DFT results

compound & space group & case & functional & V/N [Å^3/atom] & expt. \\
\hline
SbCuS2 & P3m1 & - & GGA-PBE & 21.3 & SbCuS2 (Pnma): volume = 20.70 Å³/atom (diffraction) \\
Lu3AlS6 & R3, no. 146 & - & GGA-PBEsol & 21.4 & - \\
InBi & P4/nmm & - & r²SCAN+rVV10 & 30.5 & volume = 29.88 Å³/atom (diffraction) \\
strontium ferrate(IV) & P63/mmc, no. 194 & - & r²SCAN & 11.4 & - \\
D022 vanadium trialuminide & - & uniaxial strain ε = -2.4% along [110] & GGA-PBEsol & 14.1 & - \\
3C-SiC & F-43m & +1.2% uniaxial strain along [110] & GGA-PBE & 10.5 & unstrained SiC (F-43m): volume = 10.35 Å³/atom (diffraction) \\
Sr6Ca5La3 & Pm & - & PET-OMAD-S (machine-learned potential) & 43.3 & - \\
Mn3Co4SiC & Pmmm, no. 47 & - & r²SCAN & 10.9 & - \\
Sr4SiI4 & P21/m, no. 11 & - & r²SCAN+rVV10 & 48.3 & - \\
Cs3Mg2F7 & I4/mmm & - & r²SCAN & 16.8 & - \\
BaMg5Sb4 & P-3m1, no. 164 & - & HSEsol & 28.5 & - \\
RbPb2Br5 & I4/mcm, no. 140 & - & r²SCAN+rVV10 & 31.7 & volume = 32.05 Å³/atom (diffraction) \\
MoZnAl2 & I4/mmm, no. 139 & - & r²SCAN & 14.5 & - \\
RbLiMg2Te3 & P3m1, no. 156 & - & r²SCAN+rVV10 & 32.9 & - \\
LiSrGa3 & R-3m, no. 166 & - & r²SCAN & 21.6 & - \\
NaMoO3F & Pnma, no. 62 & - & HSE & 13.9 & - \\
K2TiO3 & Cmc21 & - & r²SCANh & 18.9 & - \\
PdIBr & Pmn21, no. 31 & - & HSEsol & 32.9 & - \\
Ra3BaCo4O12 & P-6m2 & - & r²SCAN+U & 13.8 & - \\
tungsten phosphide & I41md, no. 109 & - & GGA-PBE & 14.7 & WP (Pnma): volume = 14.39 Å³/atom (diffraction) \\
SnSi3Ge4 & P3m1, no. 156 & +1% (11-20) biaxial strain & GGA-PBEsol & 23.3 & - \\
InLiO & P4/mmm, no. 123 & - & MACE-MPA-0 (machine-learned potential) & 13.6 & - \\
cubic lutetium dihydride & - & - & GGA-PBE & 10.5 & volume = 10.62 Å³/atom (diffraction) \\
LaRuSi & P4/nmm, no. 129 & - & r²SCAN & 21.6 & volume = 20.92 Å³/atom (diffraction) \\
In2GaP3 & P-3m1, no. 164 & - & RPBE+D3 & 19.7 & - \\
barium pernitride & Immm, no. 71 & - & r²SCAN & 20.1 & BaN2 (C2/c): volume = 18.37 Å³/atom (295 K, diffraction) \\
ScGaN2 & R-3m, no. 166 & under 16 GPa & PET-OMat-S (machine-learned potential) & 9.9 & - \\
ScNb9 & P4/mmm, no. 123 & - & GGA-PBE & 18.7 & - \\
chlorogermane & Cmc21, no. 36 & - & r²SCAN+D4 & 16.1 & - \\
Rb2PtGe2 & P-3m1, no. 164 & - & AM05 & 42.2 & - \\
TlBa2TeO6 & R-3, no. 148 & - & r²SCAN & 15.8 & - \\
Tl3SbSe3 & R3m, no. 160 & - & r²SCAN+rVV10 & 30.4 & - \\